First-principles data

[MS-PBEl] (100)-oriented Al5Cu3 surface (space group C2/m, no. 12), 9.2 Å film: electron work function = 4.30 eV
[r2SCAN meta-GGA] (101)-oriented Al9Pd2Sr surface (space group I4_1/amd, no. 141), Sr-terminated, with 2 Al beneath: electron work function = 3.38 eV
[r2SCAN meta-GGA] (013)-oriented NbPd2 surface (space group Immm, no. 71): electron work function = 4.55 eV
[r2SCAN meta-GGA] C49 TiSi2 (space group Cmcm), (111) surface: electron work function = 4.32 eV; vs lab value: TiSi2 (Fddd): work function = 4.53 eV (photoemission in ultrahigh vacuum)
[r2SCAN meta-GGA] (023)-oriented Cu5K2Te5 surface (space group Cmcm, no. 63): electron work function = 4.45 eV
[r2SCAN meta-GGA] HfTi2N2 (space group Immm), (011) surface, ending in Ti over N: electron work function = 3.67 eV
[r2SCAN meta-GGA] (001)-oriented Ca2Ga4Ir3Pd surface (space group P-4m2, no. 115), Ca-terminated, with Ir beneath: electron work function = 2.70 eV
[N12] ScAg2Zn (space group P4mm), (110) surface, 9.4 Å film: electron work function = 3.54 eV
[r2SCAN meta-GGA] Ca2PdGe3 (space group P6/mmm), (11-20) surface, ending in CaGe2 over CaPdGe: electron work function = 4.07 eV
[r2SCAN meta-GGA] (001)-oriented orthorhombic NbO3Sr surface, terminated by 2 O, with O beneath: electron work function = 2.78 eV
[r2SCAN meta-GGA] (001)-oriented Nb5S2 surface (space group I4/mmm, no. 139): electron work function = 4.18 eV
[r2SCAN meta-GGA] (100)-oriented Mg5Pd6Zr surface (space group Immm, no. 71), Mg5Pd6Zr-terminated, with Mg5Pd6Zr beneath: electron work function = 4.08 eV